Calculated properties

r²SCAN predicts that La₂MgPdO₆ (P2₁/c) has a vibrational entropy (50 K) of 14 J/(mol K), a vibrational entropy (100 K) of 52 J/(mol K), a vibrational entropy (200 K) of 136 J/(mol K), a vibrational entropy (298 K) of 207 J/(mol K), a vibrational entropy (600 K) of 360 J/(mol K) and a vibrational entropy (1000 K) of 483 J/(mol K).

r2SCAN+U gives TlMn₂O₄ (C2/c) an energy above hull of 84 meV/atom, a states at Fermi level of 0.14 per eV per atom, an unenhanced Sommerfeld coefficient of 2.31 mJ/(mol K²), a density of 7.05 g/cm³ and a formation energy with spin-orbit coupling of -1.601 eV/atom.

r2SCAN+rVV10 predicts that AlCl₄ (C2/m) has a vibrational entropy (50 K) of 29.0 J/(mol K), a vibrational entropy (100 K) of 64.0 J/(mol K), a vibrational entropy (200 K) of 122.5 J/(mol K), a vibrational entropy (298 K) of 164.5 J/(mol K), a vibrational entropy (600 K) of 246.5 J/(mol K) and a vibrational entropy (1000 K) of 309.0 J/(mol K).

PBEsol+DMFT predicts that NiCu₃Al₂ (P3̄m1) has an electronic heat capacity coefficient γ of 10.656 mJ/(mol K²).

r²SCAN gives FeRh₄CuGa₂ (P4/mmm) an energy above hull of 0.0 meV/atom, a cohesive energy of 5.00 eV/atom, a states at Fermi level of 0.35 per eV per atom, an unenhanced Sommerfeld coefficient of 6.72 mJ/(mol K²) and a density of 10.53 g/cm³.

r²SCAN predicts that La₇Co₂Ag₂ (Imm2) has an energy above hull of 89 meV/atom, a cohesive energy of 3.93 eV/atom, a states at Fermi level of 0.99 per eV per atom, an unenhanced Sommerfeld coefficient of 25.6 mJ/(mol K²) and a density of 6.86 g/cm³.

r²SCAN gives V₃Fe₄Al (Pmmm) an energy above hull of 93 meV/atom, a cohesive energy of 4.64 eV/atom, a states at Fermi level of 0.95 per eV per atom, an unenhanced Sommerfeld coefficient of 17.84 mJ/(mol K²) and a density of 6.68 g/cm³.

r²SCAN predicts that Sc3Zr3CuTe2 (P-62m) has an energy above hull of 44 meV/atom, a cohesive energy of 4.79 eV/atom, a states at Fermi level of 0.62 per eV per atom, an unenhanced Sommerfeld coefficient of 13.05 mJ/(mol K²), a density of 6.30 g/cm³ and a formation energy with spin-orbit coupling of -0.609 eV/atom.

r2SCAN+rVV10, harmonic predicts that Al₂Sn₄O₁₀(O₂) (P1̄) has a ratio of the lowest phonon gap's upper edge to its lower (1 if there is no gap) by r2SCAN of 1.01, a zero-point energy by r2SCAN of 75.4 meV per atom and a vibrational entropy at 298 K by r2SCAN of 338 J/(mol K).

r2SCAN, harmonic, at constant volume predicts that ErCoAl₃ (Pnma) has a harmonic heat capacity at 298 K by r2SCAN of 111.5 J/(mol K).

r²SCAN predicts that Mn₃Ta₂S₈ (Pbam) has an energy above hull of 67 meV/atom, a cohesive energy of 4.81 eV/atom, a states at Fermi level of 0.21 per eV per atom, an unenhanced Sommerfeld coefficient of 6.4 mJ/(mol K²), a density of 4.92 g/cm³ and a formation energy with spin-orbit coupling of -1.016 eV/atom.

r²SCAN gives Sc₃MnGa₂ (Cmmm) an energy above hull of 66 meV/atom, a cohesive energy of 3.97 eV/atom, a states at Fermi level of 0.72 per eV per atom, an unenhanced Sommerfeld coefficient of 10.26 mJ/(mol K²) and a density of 4.82 g/cm³.

PBEsol+DMFT predicts that PdSiTe (F4̄3m) has an electronic heat capacity coefficient γ of 0.681 mJ/(mol K²).

PBEsol+DMFT predicts that MoW₂Al₆ (C222) has an electronic heat capacity coefficient γ of 14.976 mJ/(mol K²).

r2SCAN+rVV10 predicts that LaYTeSe (R3m) has an energy above hull of 45 meV/atom, a cohesive energy of 5.35 eV/atom, a states at Fermi level of 0.20 per eV per atom, an unenhanced Sommerfeld coefficient of 1.84 mJ/(mol K²), a density of 6.30 g/cm³ and a formation energy with spin-orbit coupling of -1.905 eV/atom.

PBEsol+DMFT gives VSnSSe₃ (Cm) (using the ZrSnSSe₃ cell parameters) an electronic heat capacity coefficient γ of 49.332 mJ/(mol K²).

PBEsol+DMFT predicts that Ta₃Fe₂Cu (P4/mmm) has an electronic heat capacity coefficient γ of 34.236 mJ/(mol K²).

r²SCAN gives LaPtAl₂ (Cmcm) an energy above hull of 0.0 meV/atom, a cohesive energy of 5.22 eV/atom, a states at Fermi level of 0.41 per eV per atom, an unenhanced Sommerfeld coefficient of 3.84 mJ/(mol K²), a density of 7.53 g/cm³ and a formation energy with spin-orbit coupling of -1.018 eV/atom.

r2SCAN+U gives Mn₂Fe₃Sn(PO₄)₆ (P1) an energy above hull of 30 meV/atom, a states at Fermi level of 0.16 per eV per atom, an unenhanced Sommerfeld coefficient of 13.7 mJ/(mol K²), a density of 3.61 g/cm³ and a formation energy with spin-orbit coupling of -2.240 eV/atom.

r²SCAN gives LaCrOS₂ (Pnma) a volume at 300 K of 17.87 Å³/atom, a density at 300 K of 5.04 g/cm³, a static bulk modulus of 97 GPa, a bulk modulus at 0 K of 95 GPa, a bulk modulus at 300 K of 92 GPa and a heat capacity at constant pressure at 300 K of 110.0 J/(mol K). Experimentally, it has a volume of 17.41 Å³/atom (diffraction).

r²SCAN gives Ti₄InSb (C2/m) an energy above hull of 61 meV/atom, a cohesive energy of 4.27 eV/atom, a states at Fermi level of 0.82 per eV per atom, an unenhanced Sommerfeld coefficient of 11.64 mJ/(mol K²), a density of 6.46 g/cm³ and a formation energy with spin-orbit coupling of -0.329 eV/atom.

r2SCAN+rVV10 predicts that TaMo4Se10 (P1) has an energy above hull of 6 meV/atom, a cohesive energy of 4.74 eV/atom, a states at Fermi level of 0.31 per eV per atom, an unenhanced Sommerfeld coefficient of 11.1 mJ/(mol K²), a density of 7.24 g/cm³ and a formation energy with spin-orbit coupling of -0.785 eV/atom.

r²SCAN gives Ti2CoGe2 (C2/m) an energy above hull of 72 meV/atom, a cohesive energy of 4.91 eV/atom, a states at Fermi level of 0.67 per eV per atom, an unenhanced Sommerfeld coefficient of 7.90 mJ/(mol K²) and a density of 6.79 g/cm³.

r²SCAN gives SrLaGa4 (P6/mmm) an energy above hull of 0.0 meV/atom, a cohesive energy of 3.56 eV/atom, a states at Fermi level of 0.27 per eV per atom, an unenhanced Sommerfeld coefficient of 3.84 mJ/(mol K²) and a density of 5.64 g/cm³.